DFT results

compound	symmetry	system	method	remark	result	measured
Cs2Li14Pb3O14	Immm	electrons	r²SCAN + spin-orbit coupling	-	(PF/τ)_max (300 K) 3.2 ×10¹⁰ W/(m K² s); (PF/τ)_max (600 K) 8.4 ×10¹⁰ W/(m K² s); (PF/τ)_max (900 K) 14 ×10¹⁰ W/(m K² s)	-
AlGa3Hf2	Cmmm, no. 65	-	r²SCAN	-	total DOS at the Fermi energy calculated with SOC 0.30 per eV per atom	-
BeSr3N2O	P4/mmm, no. 123	-	BLYP	-	conduction-band effective mass 0.30 m_e	-
Zn4VSc	F-43m, no. 216	-	r²SCAN	-	ε″ (interband, 3 eV) 16; ε″ (interband, 5 eV) 9.1	-
In7GeIrO8	F-43m, no. 216	p-type conduction	r²SCAN + spin-orbit coupling	The undoped crystal's own electrons and holes change the coefficient by 10 μV/K or more up to 10¹⁸ per cm³ at 600 K and up to 10²⁰ at 900 K, and the second set's often at heavier doping and lower temperature too. Those values, of which some even have their sign reversed, hang on the gap, and on giving electrons and holes the same relaxation time. r2SCAN usually makes a gap too narrow. HSE06 gives these bands a gap of 1.29 eV; The holes are so heavy that they may hop rather than move in bands, which the calculation assumes	Seebeck coefficient S at T = 300 K and doping concentration 1e+18 cm⁻³ 773 uV/K; Seebeck coefficient S at T = 300 K and doping concentration 1e+19 cm⁻³ 574 uV/K; Seebeck coefficient S at T = 300 K and doping concentration 1e+20 cm⁻³ 376 uV/K; Seebeck coefficient S at T = 300 K and doping concentration 1e+21 cm⁻³ 181 uV/K	-
AlCoRh2	P4/mmm, no. 123	-	HSE	-	calculated band-gap energy 0.00 eV	-
orthorhombic zinc germanium nitride	Pna21, no. 33	-	perturbation theory for the dielectric response (r²SCAN)	-	ε∞ (polaron model input) 5.49	-
Sc2GeS	R-3m	-	SCAN+rVV10	-	calculated band-gap energy 0.00 eV	-
Ir2Sc7Se2	Imm2, no. 44	-	r²SCAN	-	Sc 3d partial density of states at the Fermi level per eV per Sc atom 0.63; Ir 5d partial density of states at the Fermi level per eV per Ir atom 0.16; Se 4p partial density of states at the Fermi level per eV per Se atom 0.019	-
rutile-structured SnO2(101) with a Ni(001) overlayer	-	-	r²SCAN+rVV10 with HSE06 band edges	-	φBn -0.0635 eV	-
Fm-3m Ir(100) on P4/nmm WO3(001)	-	-	r²SCAN+rVV10	this method failed a lab check: work of separation	work of interfacial separation 0.998 J/m^2	-
Zn4V3	P21/m, no. 11	-	r²SCAN	-	log-log slope of magnetic moment versus volume 2.91; bulk modulus (K) 114 GPa	-
K2Co(H2P2O7)2·2H2O	P-1	-	r²SCAN+U	-	VBM offset between the two spin channels 0.55 eV; energy of the other spin channel's band edge above the conduction band minimum 0.91 eV	-
CuTaO3F	P-1	-	r²SCAN	-	frequency of the highest phonon mode 1016 cm⁻¹; highest longitudinal-optic mode frequency at the Brillouin zone centre 1016 cm⁻¹; DOS-weighted average phonon frequency ωav 352 cm⁻¹; TD derived from the average phonon frequency 676 K; maximum phonon gap 115 cm⁻¹; zero-point energy 65.5 meV per atom	-
wurtz-stannite copper zinc silicon sulfide	-	-	RPBE	-	cell volume per atom 19.1 A^3/atom	volume = 18.26 Å³/atom (296 K, diffraction)
Hg2P3Br	Pbcn, no. 60	-	HSE	-	calculated band-gap energy 1.64 eV	-